First-principles data

[PET-OMAD-S (machine-learned potential)] zinc indium gallium selenide (ZnInGaSe4) (space group I-4): mean linear thermal expansivity at 300 K = 16.82 ppm/°C, Grüneisen parameter at 300 K = 1.181, Cp at 300 K = 169.33 J/(mol K), entropy at 298.15 K = 266.98 J/(mol K)
[PBEsol, quasi-harmonic to first order, at constant pressure] ytterbium titanium nitride (YbTiN2) (space group R-3m): isobaric heat capacity Cp at 300 K (PBEsol) = 81.6 J/(mol K)
[PET-OMAD-S (machine-learned potential)] B2 RuGa (space group Pm-3m): mean linear thermal expansivity at 300 K = 10.53 ppm/°C, Grüneisen parameter at 300 K = 2.227, Cp at 300 K = 48.04 J/(mol K), entropy at 298.15 K = 65.08 J/(mol K)
[PBEsol, quasi-harmonic to first order, at constant pressure, with the electrons' part, if any] Li6AuZn (space group Pm-3): isobaric heat capacity Cp at 300 K (PBEsol) = 188.8 J/(mol K)
[GGA-PBEsol] antiperovskite Sc3AlC (space group Pm-3m): lowest zone-center optical phonon frequency (negative if imaginary) = 186.2 1/cm, mean linear thermal expansivity at 300 K = 7.329 ppm/°C, Grüneisen parameter at 300 K = 1.169, Cp at 300 K = 108.55 J/(mol K), entropy at 298.15 K = 116.65 J/(mol K)
[GGA-PBEsol] rutile SnO2, TiO2 (rutile) type input geometry: entropy at 298.15 K = 56.10 J/(mol K); vs experiment: standard entropy = 49.04 J/(mol K) (298.15 K)
[a learned potential, harmonic, on a structure that the potential relaxed and DFT didn't] intermetallic TiNb8Ga (space group R3m): first phononic band gap edge ratio from a machine-learned interatomic potential (upper/lower, 1 when there is no gap) = 1, zero-point energy from a machine-learned potential = 29.4 meV/atom, S_vib (298 K, MLIP) = 339 J/(mol K)
[a learned potential, harmonic, at constant volume, on a structure that the potential relaxed and DFT didn't] AlZn2SbN4 (space group Pc), element: Sb: harmonic phonon heat capacity at 298 K calculated with a machine-learned potential = 140.8 J/(mol K)
[GGA-PBEsol] B2 RuHf (space group Pm-3m): mean linear thermal expansivity at 300 K = 6.215 ppm/°C, Grüneisen parameter at 300 K = 1.669, Cp at 300 K = 48.24 J/(mol K), entropy at 298.15 K = 67.80 J/(mol K)
[PBEsol, harmonic] La4O2N2Se (space group R3m): upper bound over lower bound of the lowest phononic bandgap from DFT-PBEsol (taken as 1 without a gap) = 1.05, PBEsol zero-point energy = 40.6 meV/atom, PBEsol vibrational entropy S_vib at 298 K = 266.4 J/(mol K)
[GGA-PBEsol] AlB2-type NbB2 (space group P6/mmm): lowest zone-center optical phonon frequency (negative if imaginary) = 435.9 1/cm, mean linear thermal expansivity at 300 K = 5.594 ppm/°C, α⊥c(300 K) = 3.003 ppm/°C, linear thermal expansion coefficient parallel to the c axis at 300 K = 10.78 ppm/°C, Grüneisen parameter at 300 K = 1.694, Cp at 300 K = 49.53 J/(mol K); vs experiment: linear thermal expansion coefficient = 8 10⁻⁶/K, linear thermal expansion coefficient = 5.51 10⁻⁶/K (polycrystal, in the basal plane, 298 to 1023 K, high-temperature X-ray diffraction), linear thermal expansion coefficient = 9.21 10⁻⁶/K (polycrystal, along c, 298 to 1023 K, high-temperature X-ray diffraction), heat capacity = 49.41 J/(mol K) (298.16 K)
[PET-OMAD-S (machine-learned potential)] rock-salt KF: mean linear thermal expansivity at 300 K = 38.21 ppm/°C, Grüneisen parameter at 300 K = 1.715, Cp at 300 K = 50.18 J/(mol K), entropy at 298.15 K = 68.26 J/(mol K); vs experiment: linear thermal expansion coefficient = 30 10⁻⁶/K, Grüneisen parameter = 1.45 (298 K, thermal expansion), heat capacity = 49.04 J/(mol K) (298 K), standard entropy = 66.6 J/(mol K) (298 K)
[PBEsol, harmonic, at constant volume] Be2BPN4 (space group I-4): PBEsol harmonic phonon heat capacity CV at 298 K = 88.8 J/(mol K)
[PBEsol, harmonic] terbium manganese nitride (TbMnN2) (space group P4/mmm): upper bound over lower bound of the lowest phononic bandgap from DFT-PBEsol (taken as 1 without a gap) = 1, PBEsol zero-point energy = 63.4 meV/atom, PBEsol vibrational entropy S_vib at 298 K = 85.2 J/(mol K)
[PET-OMAD-S (machine-learned potential)] Mg6BiSb3 (space group Cm): mean linear thermal expansivity at 300 K = 22.92 ppm/°C, Grüneisen parameter at 300 K = 1.948, Cp at 300 K = 247.0 J/(mol K), entropy at 298.15 K = 390.1 J/(mol K)
[PET-MAD corrected by r2SCAN, by thermodynamic integration] zirconium zinc antimonide (Zr5ZnSb3) (space group P63/mcm): ΔH_fus (DFT-corrected potential) = 329.4 kJ/mol, relative volume change upon melting from a DFT-corrected interatomic potential = 11.2 %, melting point = 2030 K
[GGA-PBEsol] Ti2CN (space group P4/mmm): lowest zone-center optical phonon frequency (negative if imaginary) = 298.3 1/cm, mean linear thermal expansivity at 300 K = 6.216 ppm/°C, α⊥c(300 K) = 6.236 ppm/°C, linear thermal expansion coefficient parallel to the c axis at 300 K = 6.175 ppm/°C, Grüneisen parameter at 300 K = 1.732, Cp at 300 K = 71.36 J/(mol K); vs experiment: TiC0.5N0.5 (alloy, Fm-3m): linear thermal expansion coefficient = 8.8 10⁻⁶/K (298 to 1273 K, high-temperature powder XRD)
[PET-OMAD-S (machine-learned potential)] AlB2-type YB2 (space group P6/mmm): mean linear thermal expansivity at 300 K = 7.451 ppm/°C, Grüneisen parameter at 300 K = 1.358, Cp at 300 K = 54.60 J/(mol K), entropy at 298.15 K = 45.87 J/(mol K); vs experiment: linear thermal expansion coefficient = 8.5 10⁻⁶/K (AlB2 type, along c, 293 to 873 K)
[PBEsol, harmonic, at constant volume] Rb2Sr(TeO3)2 (space group R-3): PBEsol harmonic phonon heat capacity CV at 298 K = 232 J/(mol K)
[PBEsol, quasi-harmonic to first order, at constant pressure, with the electrons' part, if any] LaNiGe (space group P213): isobaric heat capacity Cp at 300 K (PBEsol) = 74.1 J/(mol K)
[PBEsol, quasi-harmonic to first order, at constant pressure, with the electrons' part, if any] lithium manganese zirconium bromide (Li2MnZr2Br12) (space group P-31m): isobaric heat capacity Cp at 300 K (PBEsol) = 428 J/(mol K)
[GGA-PBEsol] face-centered cubic Ti: mean linear thermal expansivity at 300 K = 8.058 ppm/°C, Grüneisen parameter at 300 K = 1.113, Cp at 300 K = 25.05 J/(mol K), entropy at 298.15 K = 34.77 J/(mol K); vs experiment: Ti (II): standard entropy = 30.6 J/(mol K) (298 K); Ti (hcp, P63/mmc): linear thermal expansion coefficient = 8.4 10⁻⁶/K (298 K), Grüneisen parameter = 1.2 (293 K); Ti (phase not stated): heat capacity = 25 J/(mol K) (293 K, listed as c_v)
[PET-OMAD-S (machine-learned potential)] CaCd2As2 (space group P-3m1): lowest zone-center optical phonon frequency (negative if imaginary) = 64.18 1/cm, mean linear thermal expansivity at 300 K = 15.40 ppm/°C, α⊥c(300 K) = 12.12 ppm/°C, linear thermal expansion coefficient parallel to the c axis at 300 K = 21.96 ppm/°C, Grüneisen parameter at 300 K = 1.425, Cp at 300 K = 122.80 J/(mol K)
[GGA-PBEsol] rock-salt LiBr (space group Fm-3m): mean linear thermal expansivity at 300 K = 43.93 ppm/°C, Grüneisen parameter at 300 K = 1.930, Cp at 300 K = 50.72 J/(mol K), entropy at 298.15 K = 72.24 J/(mol K); vs experiment: linear thermal expansion coefficient = 50 10⁻⁶/K (NaCl type), Grüneisen parameter = 1.94 (NaCl structure, from thermal data), heat capacity = 48.94 J/(mol K) (298.15 K), standard entropy = 74.1 J/(mol K) (cubic, 298 K)
[PBEsol, harmonic, at constant volume] intermetallic Pd2InAl (space group Fm-3m): PBEsol harmonic phonon heat capacity CV at 298 K = 95.6 J/(mol K)
[GGA-PBEsol] Zn2Li2AsP (space group P-4m2): mean linear thermal expansivity at 300 K = 15.68 ppm/°C, Grüneisen parameter at 300 K = 1.342, Cp at 300 K = 135.54 J/(mol K), entropy at 298.15 K = 162.66 J/(mol K)
[PET-OMAD-S (machine-learned potential)] Heusler AlPd2Hf (space group Fm-3m), under 16 GPa: lowest zone-center optical phonon frequency (negative if imaginary) = 113.2 1/cm, mean linear thermal expansivity at 300 K = 8.291 ppm/°C, Grüneisen parameter at 300 K = 2.170, Cp at 300 K = 95.28 J/(mol K), entropy at 298.15 K = 144.92 J/(mol K); vs experiment: AlPd2Hf (cubic Heusler, Fm-3m) at ambient pressure: linear thermal expansion coefficient = 14 10⁻⁶/K (293 to 723 K, high-temperature powder x-ray diffraction)
[PBEsol, harmonic] Ni2SnAs (space group P-6m2), element: Sn: upper bound over lower bound of the lowest phononic bandgap from DFT-PBEsol (taken as 1 without a gap) = 1.16, PBEsol zero-point energy = 30.4 meV/atom, PBEsol vibrational entropy S_vib at 298 K = 135.2 J/(mol K), PBEsol harmonic phonon heat capacity CV at 298 K = 94.0 J/(mol K), normalized first moment of the Sn partial phonon DOS (PBEsol) = 136 1/cm, one-dimensional root mean square displacement of tin atoms at 298 K (PBEsol) = 0.082 angstrom
[GGA-PBEsol] O3-ScNaO2: lowest zone-center optical phonon frequency (negative if imaginary) = 167.9 1/cm, mean linear thermal expansivity at 300 K = 13.30 ppm/°C, α⊥c(300 K) = 10.34 ppm/°C, linear thermal expansion coefficient parallel to the c axis at 300 K = 19.23 ppm/°C, Grüneisen parameter at 300 K = 1.490, Cp at 300 K = 81.96 J/(mol K)
[a learned potential, quasi-harmonic to first order, at constant pressure, on a structure that the potential relaxed and DFT didn't] intermetallic KBaBi (space group Pnma): molar heat capacity Cp at 300 K using a machine-learning force field = 75.9 J/(mol K)
[r2SCAN, harmonic] magnesium antimonide (Mg3Sb) (space group Pm-3m): ω_upper/ω_lower of the lowest phonon gap (r2SCAN, 1 if none) = 1, zero-point energy (r2SCAN) = 28.2 meV/atom, r2SCAN vibrational entropy at 298 K = 142.8 J/(mol K)
[a learned potential, harmonic, at constant volume, on a structure that the potential relaxed and DFT didn't] LiCa4B3O9 (space group P1): harmonic phonon heat capacity at 298 K calculated with a machine-learned potential = 284 J/(mol K)